Calculations on monoclinic YWN3 (space group Pm) with HSE06 yield a calculated band gap of 1.92 eV.
Calculations on NH6AsO4 (space group I-42d) with HSE06 yield a calculated band gap of 6.33 eV.
With HSE06, we obtain for tetragonal Sr2Pd (space group I4/mcm) a calculated band gap of 0.00 eV.
With HSE06, we obtain for orthorhombic Sm2HfS5 (space group Pnma) (remark: 4f levels left out) a calculated band gap of 1.86 eV.
With B1WC, we obtain for monoclinic Al5GaPAs2Sb3 (space group Cm) a calculated band gap of 1.41 eV.
With B3LYP, we obtain for orthorhombic BaV2O5(SeO3) (space group Pnma) a calculated band gap of 3.56 eV. Experiment gives BaV2O5(SeO3) (Pnma) a band gap of 2.13 eV (powder, UV-vis diffuse reflectance).
Calculations on SrZnSi2N4 (space group I-4) (on the lattice of CaZnSi2N4) with GLLB-SC yield a calculated band gap of 3.70 eV.
With WC, we obtain for rock-salt BaTe (space group Fm-3m) a calculated band gap of 1.92 eV.
Calculations on ZrIr2Pd (space group P4/mmm) (on the lattice of ZrIr2Ni) with HSE06 yield a calculated band gap of 0.00 eV.
With r2SCAN, we obtain for orthorhombic ordered Mg0.2Cd0.4Zn0.4Te (space group Imm2) a calculated band gap of 1.60 eV.
With HSE06, we obtain for orthorhombic MgV2O5 (space group Cmcm) a calculated band gap of 3.49 eV.
Calculations on monoclinic Rb2Y2NpSe6 (space group C2/m) with HSE06 yield a calculated band gap of 2.47 eV.